Q: What does DFT (LDA) give for CdS (#154)?
A: The theoretical smallest valence-to-conduction band gap at the same k-point is 0.922 eV.
Measurements on CdS (wurtzite, P63mc) find a band gap of 2.42 eV (at Γ).

Task: estimate the HISS result for SrCaO4 (0 1 0) (#12) (9.5 Å film).
Answer: theoretical smallest valence-to-conduction band gap at the same k-point 4.613 eV

Q: What does hybrid DFT (HSE06) give for MgHgZn2Te4 (#156)?
A: The theoretical smallest valence-to-conduction band gap at the same k-point is 1.352 eV and the hole eff. mass (directional harmonic avg.) is 0.257 m_0.

Q: What does hybrid DFT (HSE06) give for CsBaI3 (#63)?
A: The theoretical smallest valence-to-conduction band gap at the same k-point is 4.879 eV.

Task: estimate the HSE12 result for trigonal Se (at 6 GPa).
Answer: theoretical smallest valence-to-conduction band gap at the same k-point 1.055 eV
Experimentally, Se (P3221) at ambient pressure has a smallest direct gap of 1.95 eV (at an unstated temperature).

Task: estimate the hybrid DFT (HSE06) result for CaAgSb (#62) (+0.5% biaxial strain in the (001) plane).
Answer: theoretical smallest valence-to-conduction band gap at the same k-point 0.854 eV, median optical excitation energy 3.370 eV, energy relative to the unstrained structure 0.213 meV/atom and mean in-plane stress (negative in compression) 0.446 GPa

Task: estimate the DFT (LDA) result for YSi2NbO8 (#82).
Answer: theoretical smallest valence-to-conduction band gap at the same k-point 2.660 eV

Q: What does hybrid DFT (HSE06) give for Ba2AgAuO4 (#12) (+1.12% shear strain between [100] and [001])?
A: The theoretical smallest valence-to-conduction band gap at the same k-point is 2.303 eV, the energy relative to the unstrained structure is 0.232 meV/atom and the shear stress is 0.365 GPa.

Task: estimate the hybrid DFT (HSE06) result for MgSnBi2 (1 1 0) (#122) (9.5 Å film).
Answer: theoretical smallest valence-to-conduction band gap at the same k-point 0.967 eV

Q: What does B1WC give for Cs3NaSe4 (#71) (on the lattice of Cs3NaTe4)?
A: The theoretical smallest valence-to-conduction band gap at the same k-point is 1.917 eV.

Task: estimate the DD-r2SCANH result for ScInN2 (R-3m) (+1.5% biaxial strain in the (0001) plane).
Answer: theoretical smallest valence-to-conduction band gap at the same k-point 2.615 eV

Q: What does WC give for CsCl-type LiBr?
A: The theoretical smallest valence-to-conduction band gap at the same k-point is 3.733 eV.
In the lab, LiBr (NaCl structure, Fm-3m) shows a band gap of 7.6 eV.

Q: What does HSE06+D3(BJ) give for a sheet of InGaSe2?
A: The theoretical smallest valence-to-conduction band gap at the same k-point is 2.531 eV.

Task: estimate the DFT (r2SCAN) result for Si (#12).
Answer: theoretical smallest valence-to-conduction band gap at the same k-point 0.719 eV
In experiments on Si (diamond, Fd-3m), the smallest direct gap is 3.4 eV (approximate).

Q: What does vdW-DF2 give for CaMg2CdO4 (#65) (+1.5% biaxial strain in the (001) plane)?
A: The theoretical smallest valence-to-conduction band gap at the same k-point is 2.429 eV.

Q: What does revTPSS give for the (11-20) surface of Al2WO6 (P-31m) (9.5 Å film)?
A: The theoretical smallest valence-to-conduction band gap at the same k-point is 2.689 eV.

Task: estimate the hybrid DFT (HSE06) result for CsLiZnS2 (#119).
Answer: theoretical smallest valence-to-conduction band gap at the same k-point 3.773 eV

Task: estimate the LDA (VWN) result for HfPt2Se6 (#12).
Answer: theoretical smallest valence-to-conduction band gap at the same k-point 0.781 eV

Task: estimate the hybrid DFT (HSE06) result for Cd2Mg2SeTe3 (#156) (+3% shear strain between [1-100] and [11-20]).
Answer: theoretical smallest valence-to-conduction band gap at the same k-point 1.950 eV

Task: estimate the hybrid DFT (HSE06) result for Sn3S5Se (#146).
Answer: theoretical smallest valence-to-conduction band gap at the same k-point 2.230 eV

Q: What does optB88-vdW give for ScInSe2O6F2 (#6)?
A: The theoretical smallest valence-to-conduction band gap at the same k-point is 3.921 eV.

Q: What does LC-ωPBE give for CaS2C2O6H6 (#148) (on the lattice of CaS2C2O6F6)?
A: The theoretical smallest valence-to-conduction band gap at the same k-point is 11.82 eV.

Q: What does DFT (PBEsol) give for Sr2SnO4 (#55)?
A: The theoretical smallest valence-to-conduction band gap at the same k-point is 2.618 eV.
As measured, Sr2SnO4 (Cmce) has an optical gap of 4.6 eV (roughly, at an unstated temperature, by optical absorption).

Q: What does hybrid DFT (HSE06) give for ScAlO3 (#155)?
A: The theoretical smallest valence-to-conduction band gap at the same k-point is 6.433 eV.

Q: What does TPSS give for Mg2Nb2O7 (#12)?
A: The theoretical smallest valence-to-conduction band gap at the same k-point is 3.619 eV.

Task: estimate the hybrid DFT (HSE06) result for MgCd3S2TeSe (#6) (on the lattice of MgZn3S2TeSe).
Answer: theoretical smallest valence-to-conduction band gap at the same k-point 1.890 eV

Task: estimate the HSEsol result for Bi3SbSeTe5 (#6) (+0.5% biaxial strain in the (001) plane).
Answer: theoretical smallest valence-to-conduction band gap at the same k-point 0.488 eV

Task: estimate the hybrid DFT (HSE06) result for InAl2NAs2 (#119) (+3% biaxial strain in the (001) plane).
Answer: theoretical smallest valence-to-conduction band gap at the same k-point 0.723 eV

Task: estimate the r2SCAN+rVV10 result for SnSi11 (#25) (on the lattice of GeSi11).
Answer: theoretical smallest valence-to-conduction band gap at the same k-point 0.351 eV

Task: estimate the HSE12s result for zinc-blende ZnSe (#216).
Answer: theoretical smallest valence-to-conduction band gap at the same k-point 2.628 eV
In the lab, it shows a band gap of 2.67 eV (cubic, 300 K).

Q: What does vdW-DF2 give for Na2SeS (#186)?
A: The theoretical smallest valence-to-conduction band gap at the same k-point is 0.929 eV.

Q: What does MS1 give for InGa2BN4 (P-4m2)?
A: The theoretical smallest valence-to-conduction band gap at the same k-point is 1.322 eV.